{"compound": "aluminium nitride", "space_group": "Fm-3m", "system": "Si substitutional on N", "method": "r2SCAN with HSE06 band edges", "remark": "further charges may be stable", "transition level above valence band (+3/+2) [eV]": 1.35, "transition level below conduction band (+3/+2) [eV]": 4.71, "transition level above valence band (+2/+1) [eV]": 1.65, "transition level below conduction band (+2/+1) [eV]": 4.40, "transition level above valence band (+1/0) [eV]": 2.07, "transition level below conduction band (+1/0) [eV]": 3.99, "lab value": "AlN (P63mc): defect level below the conduction band = 0.2 eV (for Si, donor, activation energy, approximate), defect level below the conduction band = 60 meV, or 0.06 eV (for Si, donor)"}
{"compound": "Ni2Rh4Sn2B", "space_group": "I4/mmm", "method": "r2SCAN", "formation energy [eV/atom]": -0.4}
{"compound": "SnV2O6", "space_group": "C2/c", "method": "PBEsol", "remark": "doubtful", "mean electron effective mass [m_e]": 1.91}
{"compound": "cinnabar-type mercury monoxide", "method": "r2SCAN+rVV10", "shear modulus [GPa]": 16.5, "Young's modulus [GPa]": 44.4, "Poisson ratio": 0.34, "density [g/cm³]": 11.2, "hydrostatic bulk modulus [GPa]": 46.2, "universal anisotropy index": 0.56, "lab value": "density = 11.14 g/cm³ (trigonal); HgO (Pnma): bulk modulus = 44 GPa (powder, high-pressure X-ray diffraction)"}
{"compound": "AgInTe2", "space_group": "I-42d", "system": "Fe substituting for In, 1 in 10", "method": "r2SCAN+rVV10", "substitution energy [eV]": 1.3}
{"compound": "Pb3Sn2S3Se2", "space_group": "R3m", "system": "at 2 GPa", "method": "N12", "lowest optical phonon at the zone centre (negative if imaginary) [cm⁻¹]": 23.03}
{"compound": "LuHCl", "space_group": "R-3m", "system": "electrons in the conduction band", "method": "HSE06 + spin-orbit coupling", "highest power factor over relaxation time (300 K) [×10¹⁰ W/(m K² s)]": 3.1, "highest power factor over relaxation time (600 K) [×10¹⁰ W/(m K² s)]": 9.1, "highest power factor over relaxation time (900 K) [×10¹⁰ W/(m K² s)]": 15}
{"compound": "sodium octafluoroprotactinate", "space_group": "I4/mmm", "method": "r2SCAN", "rms displacement at 298 K (Na, c) [Å]": 0.123, "rms displacement at 298 K (Na, perpendicular to c) [Å]": 0.121, "rms displacement at 298 K (Pa, c) [Å]": 0.082, "rms displacement at 298 K (Pa, perpendicular to c) [Å]": 0.082, "rms displacement at 298 K (F, c) [Å]": 0.125, "rms displacement at 298 K (F, perpendicular to c) [Å]": 0.125}
{"compound": "Ba5AgAu", "space_group": "P21/m", "method": "r2SCAN", "states at the Fermi level [per eV per atom]": 0.89}
{"compound": "CuAl5", "space_group": "P4/mmm", "method": "r2SCAN", "colour CIELAB (L*)": 93, "colour CIELAB (a*)": -2, "colour CIELAB (b*)": -2, "colour CIELAB (C*)": 3}
{"compound": "RaThP2", "space_group": "R-3m", "method": "r2SCAN+rVV10", "distance to the next valence band [eV]": 0.00}
{"compound": "Mg2Rh3O8", "space_group": "C2/m", "system": "at 600 K", "method": "r2SCAN", "lattice thermal conductivity [W/(m K)]": 4.9, "isotopically pure lattice thermal conductivity [W/(m K)]": 4.9, "lattice thermal conductivity in 100 nm grains [W/(m K)]": 4.0, "lattice thermal diffusivity [mm²/s]": 1.4, "isochoric heat capacity [MJ/(m³ K)]": 3.40, "heat capacity weighted anharmonic linewidth percent of frequency": 2.8}
{"compound": "C14H10N4S4", "space_group": "C2/m", "system": "-3.6% uniaxial strain along [001]", "method": "r2SCAN+D3(BJ)", "longest distance from H to its first shell of neighbours [Å]": 1.082, "mean transverse strain [%]": 0.829}
{"compound": "AuGa7", "space_group": "Fm-3m", "method": "HSE12", "density of states within about 0.2 eV of the Fermi level [states/eV per atom]": 0.263}
{"compound": "RbSnF3", "space_group": "Pnma", "method": "DD-r2SCANH with spin-orbit coupling", "excess of the least direct gap over the band gap by DD-r2SCANH [eV]": 0.07}
{"compound": "Ni2GeS4", "space_group": "Fd-3m", "method": "PBEsol+DMFT", "largest lasting moment of a d shell in the paramagnet [μB]": 0.445, "largest instantaneous moment of a d shell [μB]": 1.125, "mass enhancement of the quasiparticles": 1.786}
{"compound": "O60Al40 glass", "system": "Pt in an interstitial position, mean over sites", "method": "HSE06", "remark": "this method missed its lab check; a learned potential made the glass; often inside a band", "vertical level above valence band (charge +2 to +3) [eV]": -1.21, "vertical level below conduction band (charge +2 to +3) [eV]": 6.69}
{"compound": "Ta3NbAu6", "space_group": "Amm2", "method": "PBEsol", "longitudinal speed of sound in a polycrystal [km/s]": 4.007, "transverse speed of sound in a polycrystal [km/s]": 1.895, "elastic Debye temperature [K]": 246.8}
{"compound": "Fr3Co2F7", "space_group": "I4/mmm", "method": "HSE06", "calculated band gap [eV]": 5.1}
{"compound": "orthorhombic ScAlN2(010) [wurtzite (10-10)] on cubic CaO(100)", "method": "r2SCAN+rVV10 with HSE06 band edges", "valence offset (film less substrate) [eV]": 1.44, "conduction offset (film less substrate) [eV]": 0.34}
{"compound": "NdSmO2Cl2", "space_group": "P4mm", "method": "r2SCAN", "remark": "4f levels left out", "energy above hull [meV/atom]": 2, "density [g/cm³]": 6.03}
{"compound": "BaCaGe", "space_group": "Pnma", "system": "holes", "method": "r2SCAN + spin-orbit coupling", "remark": "The undoped crystal's own electrons and holes change the coefficient by 10 μV/K or more up to 10¹⁹ per cm³ at 600 K and up to 10²⁰ at 900 K, and the second set's often at heavier doping and lower temperature too. Those values, of which some even have their sign reversed, hang on the gap, and on giving electrons and holes the same relaxation time. r2SCAN usually makes a gap too narrow. HSE06 gives these bands a gap of 0.68 eV", "Seebeck coefficient at 600 K (doping 1e+18 per cm³) [μV/K]": 113, "Seebeck coefficient at 600 K (doping 1e+19 per cm³) [μV/K]": 432, "Seebeck coefficient at 600 K (doping 1e+20 per cm³) [μV/K]": 255, "Seebeck coefficient at 600 K (doping 1e+21 per cm³) [μV/K]": 104}
{"compound": "ScAsTe", "space_group": "P4/nmm", "method": "r2SCAN", "net magnetic moment [μB/atom]": 0.0}
{"compound": "SrMn2GaAs3", "space_group": "R3m", "system": "j: 1.1, double counting: fixed, bands: r2scan, kelvin: 600", "method": "r2SCAN+DMFT at 600 K with J = 1.1 eV and a fixed double counting, paramagnetic, with an assumed rate for phonons", "remark": "with mostly assumed scattering, and sensitive to the k-mesh", "paramagnet's Seebeck coefficient at 600 K by DMFT [μV/K]": -36}